We ran DFT-r2SCAN on In11Rb8 (R-3c) and found that its magnetisation is 0.012 T and its spin polarisation at Fermi level is 31 %.
We ran DFT-r2SCAN on VRuIr2 (P4/mmm) and found that its states at the Fermi level is 0.66 per eV per atom.
When interstitial Ge in SnGeS3 (P21/c) (in the growth that favours it most) is calculated with r2SCAN+rVV10 with HSE06 band edges (remark: further charges may be stable), the formation energy with Fermi level in mid gap is 1.44 eV.
We ran HSE06 with spin–orbit coupling on CB electrons in hafnium disulphide (P2_1/m) and found that its highest power factor over relaxation time (300 K) is 9.5 ×10¹⁰ W/(m K² s), its highest power factor over relaxation time (600 K) is 27 ×10¹⁰ W/(m K² s) and its highest power factor over relaxation time (900 K) is 46 ×10¹⁰ W/(m K² s).
We ran DFT-r2SCAN on InPr2Ge2 (P4/mbm) and found that its volume is 25.4 Å³/atom. Measurements on InPr2Ge2 (P4/mbm) find a volume of 24.66 Å³/atom (diffraction).
We ran DFT-r2SCAN on CuIr3Ti4 (Fmmm) and found that its interband ε2 (3 eV) is 19 and its interband ε2 (5 eV) is 14.
When CB electrons in chalcopyrite cadmium silicon arsenide is calculated with PBEsol on HSE06 bands, the conductivity mass at 300 K (a) is 0.098 m_e and the conductivity mass at 300 K (c) is 0.082 m_e.
When Hf4ZnGa3 (Pmm2) is calculated with DFT-r2SCAN, the nearest neighbours (Zn–Ga) is 2.48 Å, the nearest neighbours (Ga–Ga) is 2.49 Å, the nearest neighbours (Hf–Ga) is 2.77 Å and the nearest neighbours (Hf–Zn) is 2.78 Å.
When a NaI(100) (Fm-3m)/AgAlTe2(110) (I-42d) junction is calculated with r2SCAN+rVV10, the work of separation is 0.235 J/m², the shortest distance across is 2.75 Å and the interface dipole is -0.953 eV.
When Sc2S3 (Fddd) (+1.6% uniaxial strain along [001], other dimensions held) is calculated with SevenNet-l3i5 (machine-learned potential), the energy relative to the unstrained cell is 1.875 meV/atom and the uniaxial stress, positive in tension is 1.722 GPa.
We ran DFT-r2SCAN on bismuth tetroxide (P4_2/mnm) and found that its formation energy is -1.00 eV/atom.
We ran PBEsol+DMFT on CoNbSi (F-43m) and found that its largest lasting moment of a d shell in the paramagnet is 0.000 μB and its largest instantaneous moment of a d shell is 1.716 μB.